[DFT (r2SCAN)] SnAg2As2O6 (No. 164): net magnetic moment = 0.00 μB/atom
[DFT (r2SCAN)] MnCoK2S4 (No. 10): density = 3.36 g/cm³, energy above competing phases = 99 meV/atom, cohesive energy = 3.61 eV/atom, states at Fermi level = 0.10 per eV per atom
[DFT (r2SCAN)] 1T-zirconium(IV) selenide: density = 5.13 g/cm³, energy above competing phases = -145 meV/atom, cohesive energy = 5.16 eV/atom; vs measured: density = 5.47 g/cm³, cohesive energy = 5.09 eV per atom (heats of formation)
[DFT (r2SCAN)] AlTa2B6 (No. 191): density = 9.44 g/cm³, states at Fermi level = 0.22 per eV per atom
[r2SCAN+D4] zinc-blende CdTe (F-43m): calculated band gap = 1.20 eV; vs measured: band gap = 1.4 eV (p-type electrode)
[hybrid DFT (HSE06)] PbCl2-type barium chlorobromide (No. 62): calculated least direct gap = 5.65 eV, density = 4.41 g/cm³, energy above competing phases = -8 meV/atom; vs measured: BaBrCl (Pnma): density = 4.5 g/cm³ (Eu-doped)
[r2SCAN+rVV10] CeLi2Br6 (No. 162): density = 4.23 g/cm³, energy above competing phases = 23 meV/atom, cohesive energy = 3.56 eV/atom
[r2SCAN+D4] HfTiSe2S4 (Pm) (remark: or more): hole mass in the heaviest direction = 50 mₑ
[SevenNet-l3i5 (machine-learned potential)] Cs3Ta2NbO9 (P-3m1): shear modulus (Hill average) = 108.7 GPa, Young's modulus (Hill average) = 270.1 GPa, elastic constant C11 = 315.1 GPa, elastic constant C12 = 99.74 GPa, elastic constant C13 = 108.6 GPa, elastic constant C33 = 306.3 GPa
[AM05] InAlN2 (P3m1), +1.6% biaxial strain in the (0001) plane: calculated smallest direct gap = 1.057 eV; vs measured: Al0.5In0.5N (alloy, wurtzite, P63mc): optical gap = 2.56 eV (film, sputtered on sapphire, degenerate n-type 10^20-10^21 cm-3, Burstein-Moss shifted)
[DFT (r2SCAN)] Ti2CdSe4 (No. 227): largest atomic moment = 0.87 μB, size of the spin polarisation at Fermi level = 100 %
[r2SCAN+rVV10] IrErSb (No. 216): formation energy = -0.95 eV/atom
[DFT (PBEsol)] Mg2SiGeO6 (R3): volume = 9.3 Å³/atom
[DFT (r2SCAN)] SnNi2Ti (No. 225): volume = 14.0 Å³/atom; vs measured: volume = 14.11 Å³/atom (diffraction)
[DFT (r2SCAN)] ScLa3O6 (No. 148): density = 5.61 g/cm³, energy above competing phases = 44 meV/atom, cohesive energy = 7.00 eV/atom
[HSE06+D3] Be2Li2Se3 (No. 166): calculated least direct gap = 2.02 eV, density = 3.67 g/cm³, energy above competing phases = 214 meV/atom
[SevenNet-l3i5 (machine-learned potential)] PtNiSi (F-43m): formation energy = -0.63 eV/atom
[DFT (r2SCAN)] LiS·H2O (No. 12): formation energy = -1.03 eV/atom
[DFT (r2SCAN)] pyrochlore lutetium digermanate (No. 227): density = 8.53 g/cm³, energy above competing phases = -41 meV/atom, cohesive energy = 6.14 eV/atom
[DFT (r2SCAN)] SnSi3 (No. 166), neutral vacancy on the silicon sublattice (next to 3 Si and 1 Sn), Si-rich environment, 32 atoms per supercell (remark: doubtful: a label or description may not fit the structure that was computed): formation energy = 1.14 eV
[DFT (PBE)] tetragonal PdO (P42/mmc) (remark: without LO-TO splitting): highest zone-center phonon frequency = 561 cm-1; vs measured: highest zone-centre phonon = 651 cm⁻¹ (B1g, highest of Raman-active modes only, Raman scattering)
[linear response in PBEsol] BaPdIn (P213): electron-phonon coupling λ = 0.49
[DFT-LDA] LiP3S2 (No. 164): depth of absorption at 30.4 nm by TDDFT = 282.7 nm, depth of absorption at 58.4 nm by TDDFT = 14.5 nm, reflectance at 30.4 nm by TDDFT = 0.35 %, reflectance at 58.4 nm by TDDFT = 18.3 %, depth of absorption at 30.4 nm over that at 58.4 nm = 19.5
[DFT (r2SCAN)] W5Ta4Na2H11 (No. 10): density = 12.17 g/cm³, cohesive energy = 4.67 eV/atom, states at Fermi level = 0.17 per eV per atom
[DFT (r2SCAN)] CuLiS (No. 216): density = 4.02 g/cm³, energy above competing phases = 28 meV/atom, cohesive energy = 3.64 eV/atom
[HSEsol] Be3Rb2TeSe3 (No. 9): formation energy = -0.99 eV/atom
[r2SCAN+rVV10] SrCs2Cl4 (No. 139): density = 3.06 g/cm³, energy above competing phases = 41 meV/atom, cohesive energy = 3.82 eV/atom
[DFT (PBEsol)] RaRb2H4 (No. 122): formation energy = -0.27 eV/atom
[DFT (r2SCAN)] MgZnO2 (P-3m1), +2.4% uniaxial strain along [11-20], other dimensions held: lowest optical phonon at the zone centre (negative if imaginary) = 78.11 cm⁻¹
[PET-OMAD-S (machine-learned potential)] NbTi2CN2 (No. 107): shear modulus (Hill average) = 164.6 GPa, Young's modulus (Hill average) = 409.8 GPa, elastic constant C11 = 494.4 GPa, elastic constant C12 = 216.6 GPa, elastic constant C13 = 119.5 GPa, elastic constant C33 = 516.6 GPa
[r2SCAN+U] CoRbF4 (No. 63): volume = 16.2 Å³/atom
[r2SCAN+rVV10] In2PbS4 (No. 227): volume = 25.8 Å³/atom; vs measured: In2PbS4 (Pnma): volume = 22.13 Å³/atom (diffraction)